DFT results

| Formula | Symmetry | System | Functional | Remark | Result | experimental value |
|---|---|---|---|---|---|---|
| Sn2Li2YCa | P-3m1 | - | LDA | - | DOS within ~0.2 eV of E_F 0.461 states/eV per atom | - |
| GaAl5Ag12 | P-62m | - | PBEsol | - | DOS within ~0.4 eV of E_F 0.270 states/eV per atom | - |
| Rb2CsSbI6 | R3 | - | r²SCAN+rVV10 | - | first-neighbor distance r(Sb–I) 3.01 Å; first-neighbor distance r(Rb–I) 3.60 Å; first-neighbor distance r(Cs–I) 3.66 Å | - |
| KCd4SbP2 | R-3m | - | r²SCAN+rVV10 | - | heat of formation -0.27 eV per atom | - |
| LiHo2Pt3 | C2/m | - | r2SCAN | - | heat of formation -1.18 eV per atom | - |
| Al5Ti4Pt | P4/m | -1.2% uniaxial deformation along [001] | r2SCAN | - | calculated band-gap energy 0.00 eV | - |
| rock-salt hafnium carbide | Fm-3m | - | PBEsol | - | modulus of rigidity 191 GPa; E 456 GPa | shear modulus 193 GPa (300 K), Young's modulus 460 GPa |
| HgZnTe2 | P-4m2 | holes | r²SCAN + spin-orbit coupling | The undoped crystal's own electrons and holes change the coefficient by 10 μV/K or more up to 10¹⁸ per cm³ at 600 K and up to 10¹⁹ at 900 K, and the second set's often at heavier doping and lower temperature too. Those values, of which some even have their sign reversed, hang on the gap, and on giving electrons and holes the same relaxation time. r2SCAN usually makes a gap too narrow. HSE06 gives these bands a gap of 0.67 eV | thermoelectric power (TEP) at 900 K with doping of 1e+18 per cubic centimetre -90 μV K⁻¹; thermoelectric power (TEP) at 900 K with doping of 1e+19 per cubic centimetre 303 μV K⁻¹; thermoelectric power (TEP) at 900 K with doping of 1e+20 per cubic centimetre 214 μV K⁻¹; thermoelectric power (TEP) at 900 K with doping of 1e+21 per cubic centimetre 84 μV K⁻¹ | - |
| CdK2CsCl5 | Immm | - | r²SCAN+rVV10 | - | energy above hull (E_hull) 19 meV atom⁻¹; atomisation energy per atom 3.20 eV per atom; density 3.00 g/cc | - |
| HfO2 (hafnium oxide) | C2/m | - | PBEsol | - | lowest optical phonon frequency at Γ (imaginary shown as negative) 121.5 cm-1; one-third of the trace of the high-frequency dielectric tensor 4.026; static refractive index n(0) averaged over directions 2.007 | HfO2 (phase not stated): electronic permittivity 4 (refractive index squared), refractive index 1.95 (infrared) |
| Ir3HfSc2Ge3 | Amm2 | - | r2SCAN | - | mean Sc Bader volume 10.4 Å3; mean Hf Bader volume 13.5 Å3; mean Ir Bader volume 21.3 Å3; mean Ge Bader volume 16.5 Å3 | - |
| VOF3 | R-3 | - | r2SCAN | - | r2SCAN electronic dielectric constant 2.26 | - |
| AlLaPAs | R3m | - | r2SCAN | - | lowest optical phonon frequency at Γ (imaginary shown as negative) -35.60 cm-1 | - |
| RhSr2 | - | slab model of the (111) surface, approximately 8 Å thick, with La on the outermost Sr sites | HSE06 | - | calculated band-gap energy 0.00 eV | - |
| PtH14C10O4 | P-1 | - | r²SCAN+rVV10 shifted to the HSE06 gap | - | RI (long-wavelength limit) 1.81; ε_inf 3.26; n(589 nm) 1.86; optical anisotropy Δn in the long-wavelength limit 0.327; birefringence at 589 nm 0.367; Abbe value 19 | - |
| rock-salt AlP | Fm-3m | - | PET-OMat-S (machine-learned potential) | - | mean atomic volume 16.2 Å3/atom | - |
| PrBi7Zr6O24 | P1 | - | the Hubbard-I limit (on PBEsol, with multiplets scaled to measurement) | - | Hubbard-I f-ion valence 3; energy to transfer an electron from the valence band to the f shell (Hubbard-I) 5.2 eV | - |
| C7H4N4S | P21/c | - | r²SCAN+rVV10 shifted to the HSE06 gap | - | E_onset (direct absorption, α = 1/μm) 3.72 eV; calculated E_onset − E_g 0.08 eV; E_onset (direct absorption, α = 10/μm) 3.78 eV; α_direct at λ = 589 nm 0.00 per μm; ideal PCE at 0.5 μm absorber thickness (direct transitions only) 0.5 % | - |
| RhCsF4 | P-1 | - | HSE06 | - | calculated minimum direct band gap 4.13 eV; calculated band gap with SOC 4.11 eV | - |
| Mg4Te3S | Pmn21 | fluorine substitutional on sulfur (F(S)) | r²SCAN+rVV10 with HSE06 band edges | - | zero-phonon transition energy for hole capture by the q = 0 defect 2.23 eV; structural relaxation energy after a defect of charge 0 captures a hole 0.95 eV; photoluminescence peak energy for radiative recombination of a valence-band hole with the defect in charge state 0 1.28 eV; emission FWHM at room temperature for hole capture in charge state 0 0.54 eV | - |
| WTi3C4 | R-3m | - | r2SCAN | - | EFG V_zz (W) -11.1 ×10²¹ V/m²; asymmetry parameter of the electric field gradient at W 0.00 | - |
| TaGaBa2O6 | R-3m | - | r2SCAN | - | electron effective mass 1.60 m0 | - |
| Ag2Sr2Se3 | C2/m | - | r2SCAN | - | directionally averaged hole effective mass (harmonic mean) 0.423 m0 | - |
| NaAl(PO4)F | C2/c | - | r2SCAN | - | B_0 119 GPa | - |